Compound	Symmetry	Case	Theory	Remark	Highest-frequency Γ mode without LO–TO splitting [1/cm]	experiment
Al2LiSc3	P4/mmm, tetragonal	-	DFT (r2SCAN)	without LO-TO splitting	343	-
A15 PtV3	Pm-3n, cubic	-	DFT (r2SCAN)	without LO-TO splitting	273	-
Zn2CdBe3Se6	P3m1, trigonal	-	DFT (r2SCAN)	without LO-TO splitting	550	-
ZnAuMgBa	R3m, rhombohedral	-	DFT (PBEsol)	without LO-TO splitting	274	-
AlNaSiSe4	I-4, tetragonal	-	DFT (r2SCAN)	without LO-TO splitting	422	-
ordered Hg0.25Zn0.75S0.25Se0.75	Cm, monoclinic	-	DFT (r2SCAN)	without LO-TO splitting	295	-
BaLaAgS3	Cmcm	-	MACE-MPA-0 (machine-learned potential)	without LO-TO splitting	253	-
dinickel orthosilicate spinel	-	ε_biax = +1.5% in the (111) plane	hybrid DFT (HSE06)	without LO-TO splitting	832	unstrained Ni2SiO4 (Fd-3m): highest zone-centre phonon = 848 cm⁻¹ (Raman)
Mo2VHf2	R-3m, rhombohedral	-	DFT (r2SCAN)	without LO-TO splitting	217	-
CuAgCaSi2	I-4m2, tetragonal	under 1.5 GPa pressure	DFT (PBEsol)	without LO-TO splitting	451	-
Nb2HfC3	P-3m1, trigonal	-	DFT (r2SCAN)	without LO-TO splitting	638	-
TaMnRu6	P4/mmm	-	MACE-MPA-0 (machine-learned potential)	without LO-TO splitting	190	-
In2GaAlAs4	P-4m2	-	DFT (r2SCAN)	without LO-TO splitting	359	-
WCd2MgO6	R3, rhombohedral	under 5 GPa pressure	DFT (PBEsol)	without LO-TO splitting	825	-
Si2MoVN4	P3m1, trigonal	-	DFT (r2SCAN)	without LO-TO splitting	913	-
SnHf2SSe5	Cm, monoclinic	under uniaxial strain of +3% in the [010] direction, other dimensions fixed	rVV10	without LO-TO splitting	272	-